Simulation summary

With r2SCAN+U shifted to the HSE06 gap, we obtain for monoclinic UCaGe₂O₇ (C2, #5) a direct absorption edge (α = 1 μm⁻¹) of 3.30 eV, a calculated blueshift of the absorption onset from the bandgap of 0.16 eV, a direct absorption edge (α = 10 μm⁻¹) of 5.90 eV, an absorption coefficient at 589 nm from direct transitions of 0.00 per μm and an ideal solar cell efficiency for a 0.5 μm thick absorber with direct absorption only of 1.1 %.
Calculations on Li on Zn's site in Sr2ZnSi2O7 (P-421m) with HSE06 hybrid DFT (remark: further charges may be stable) yield a (-1/0) defect level above the top of the valence band of 0.79 eV and a (-1/0) defect level below the bottom of the conduction band of 5.02 eV.
With r2SCAN+rVV10, we obtain for triclinic C₆H₈IN₃O₂ (P1̄, #2) an effective mass of electrons at an angle of 3° to the crystallographic a axis of 2.8 m_0 and an electron effective mass at 6° from the normal to the ac plane of 10 m_0.
With r2SCAN meta-GGA, we obtain for the 121Sb nuclear gamma resonance (NGR) spectrum of nadorite (PbSbO₂Cl) an isomer shift at Sb nuclei (InSb standard) of -4.12 mm/s, a nuclear quadrupole coupling constant of antimony of 12.67 mm/s, a V_zz(Sb) of -28.9 ×10²¹ V/m² and an asymmetry parameter of the electric field gradient at Sb of 0.20.
With r2SCAN+rVV10, we obtain for triclinic C₁₄H₂₆CuO₂₀S₂ (P1̄, #2) an average Bader volume of Cu of 9.5 Å^3, an average Bader volume of H of 2.7 Å^3, an average Bader volume of C of 9.1 Å^3, an average Bader volume of O of 17.3 Å^3 and an average Bader volume of S of 5.2 Å^3.
Calculations on interstitial Cd in Cd2ZnSe3 (Imm2) (in the growth that favours it most) with r2SCAN+rVV10 with HSE06 band edges (remark: further charges may be stable) yield a formation energy E_f of the defect with charge +2 for a Fermi level at the top of the valence band of -0.70 eV, a formation energy E_f of the defect with charge +1 for a Fermi level at the top of the valence band of 0.94 eV and a formation energy E_f of the defect with charge 0 for a Fermi level at the top of the valence band of 2.63 eV.
Calculations on SrZrSb2 (R3m) with r2SCAN+rVV10 yield an ε_2^inter(0.5 eV) of 8.6, an ε_2^inter(0.75 eV) of 12, an ε_2^inter(1 eV) of 24, an ε_2^inter(1.25 eV) of 20, an ε_2^inter(1.5 eV) of 12 and an ε_2^inter(2 eV) of 7.1.
With HISS, we obtain for Pb2SnSe2Te (P-3m1) (+1.5% biaxial strain in the (10-10) plane) a calculated band-gap energy of 0.49 eV.
With r2SCAN meta-GGA, we obtain for TaNi5Al4 (P4/mmm) a K_0 of 187 GPa.
With r2SCAN meta-GGA, we obtain for monoclinic Y₃LaS₆ (P2₁/m, #11) a calculated smallest direct gap of 1.42 eV.
With r2SCAN+rVV10, we obtain for Cs2ThBr6 (P-3m1) a c-axis electron effective mass of 36 m_0.
With r2SCAN+rVV10, we obtain for monoclinic CuCs₂Br₃ (C2/c, #15) an energy above the convex hull of 17 meV per atom, a cohesive energy E_c of 3.17 eV/atom and a D_calc of 4.40 g/cm³.
Calculations on Ti5WC5 (C2/m) with r2SCAN meta-GGA yield an ε′(633 nm) of -0.48 and an ε_2 at 633 nm of 18.
Calculations on tetragonal V₂GdPrO₈ (I4̄m2, #119) with r2SCAN shifted to the HSE06 gap (remark: 4f levels left out) yield a direct absorption edge (α = 1 μm⁻¹) of 4.79 eV, a calculated blueshift of the absorption onset from the bandgap of 0.30 eV, a direct absorption edge (α = 10 μm⁻¹) of 5.21 eV, an absorption coefficient at 589 nm from direct transitions of 0.00 per μm and an ideal solar cell efficiency for a 0.5 μm thick absorber with direct absorption only of 0.0 %.
Experimentally, Ba2SmInTe5 (Cmc21) has a = 4.535, b = 20.151, c = 14.086 Å (153 K, diffraction, on the paper's own axes). With r2SCAN+rVV10, we obtain for Ba2SmInTe5 (Cmc21) an a of 4.571 angstrom, a unit-cell edge length b of 20.313 angstrom and a unit-cell parameter c of 14.190 angstrom.
With r2SCAN+rVV10 and r2SCAN, we obtain for MgHgCd2S4 (I-42m) a Raman shift of the strongest line of 53 1/cm, an integrated intensity of the strongest Raman line as a percentage of the total of 44, a scattering efficiency per unit path length and solid angle of the strongest Raman peak of 490 ×10⁻⁹ per cm per sr, a total Raman scattering efficiency of 1100 ×10⁻⁹ per cm per sr and an average electronic dielectric constant of 5.49.
Calculations on Sc2Fe2Zn (Immm) with DFT (PBEsol) yield a total magnetic moment per atom of 0.27 μ_B/atom.
With r2SCAN meta-GGA, we obtain for hexagonal NbKS₂ (P6₃/mmc, #194) (temperature: 600 K) an ω at 50% κ_ph accumulation (100 nm grains) of 104 1/cm and an ω at 90% κ_ph accumulation (100 nm grains) of 177 1/cm.
With r2SCAN+rVV10, we obtain for P4/nmm BiOI(001) on Cmcm Ta3N5(001) a work of separation (WoS) of 0.365 J m⁻², a closest atomic contact across the interface of 3.17 angstrom and a potential step due to the interface dipole of -0.448 eV.
Calculations on tetragonal PdRb₂H₄ (P4₂/mnm, #136) with r2SCAN shifted to the HSE06 gap yield a direct absorption edge (α = 1 μm⁻¹) of 4.48 eV, a calculated blueshift of the absorption onset from the bandgap of 0.15 eV, a direct absorption edge (α = 10 μm⁻¹) of 4.69 eV, an absorption coefficient at 589 nm from direct transitions of 0.00 per μm and an ideal solar cell efficiency for a 0.5 μm thick absorber with direct absorption only of 0.0 %.
Calculations on Nd on Ca's site in CaAg2O4 (I41/a) (in equilibrium with the phases into which the crystal would decompose) with r2SCAN with HSE06 band edges (remark: further charges may be stable) yield a formation energy E_f of the defect with charge +1 for a Fermi level at the top of the valence band of -2.17 eV.
Calculations on SrIn2Cl8 (P2/c) with r2SCAN+rVV10 yield an energy above the convex hull of 76 meV per atom, a cohesive energy E_c of 3.40 eV/atom and a D_calc of 3.10 g/cm³.
With r2SCAN meta-GGA, we obtain for the (010) surface of Nb4B3C2 (Cmcm) (ending in NbC over NbC and Nb) a work function Φ of 3.15 eV.
As measured, Eu3Sb4S9 (Pnma) has a volume of 24.77 Å³/atom (diffraction). With HSE06 hybrid DFT, we obtain for orthorhombic Eu₃Sb₄S₉ (Pnma, #62) a volume per atom of 25.0 A^3/atom.
With HSE06 with spin–orbit coupling, we obtain for Ba4BiAsO (I4mm) an intrinsic S_aa(900 K) of -21 μV K⁻¹, a Seebeck tensor component S_cc at 600 K without doping of -302 μV K⁻¹ and a Seebeck tensor component S_cc at 900 K without doping of -250 μV K⁻¹.
Calculations on orthorhombic AuCsS (Cmcm, #63) with r2SCAN+rVV10 yield a high-frequency edge of the phonon DOS of 340 1/cm, a frequency of the uppermost LO branch as q → 0 of 340 1/cm, a mean phonon frequency of 126 1/cm, a Debye temperature Θ_D based on the mean phonon frequency ⟨ω⟩ of 242 K, a widest gap in the phonon density of states of 127 1/cm and a zero-point energy (ZPE) of 23.5 meV per atom.
With r2SCAN+rVV10, we obtain for tetragonal SnInAgSe₄ (I4̄, #82) a minimum optical phonon frequency at q = 0 of 44 1/cm and a frequency of the highest phonon mode of 248.9 1/cm.
With r2SCAN meta-GGA, we obtain for monoclinic V₂Sc₂C₃ (C2/m, #12) an elastic shear modulus of 128 GPa, a tensile modulus of 308 GPa, a Poisson's ratio of 0.20, a D_calc of 4.40 g/cm³, a bulk modulus (K) of 168 GPa and a universal elastic anisotropy (A_U) of 0.22.
With r2SCAN meta-GGA, we obtain for Mo₀.₆Y₀.₂₄Ti₀.₁₆ glass (remark: a learned potential made the glass; this method failed its lab check) a κ_total(600 K) of 10.6 W/(m·K).
Calculations on tetragonal CdFr₂H₄ (I4/mmm, #139) (lattice parameters set to Fr₂MgH₄ values) with r2SCAN meta-GGA yield a wavenumber of the lowest-lying optical phonon at the Brillouin zone centre (negative if imaginary) of 22.51 1/cm, a direction-averaged optical dielectric constant of 4.459, a static refractive index n(0) averaged over directions of 2.112 and a Δn (n_e − n_o) of -0.166.
Calculations on tetragonal AuCdCuSiTe₄ (I4̄, #82) with HSE06+D3 yield a formation energy from the elements of -0.14 eV/atom.
With r2SCAN+rVV10, we obtain for Sr2PAt (R-3m) an energy above the convex hull of 0.0 meV per atom, a D_calc of 4.89 g/cm³ and a ΔE_f with SOC of -1.517 eV/atom.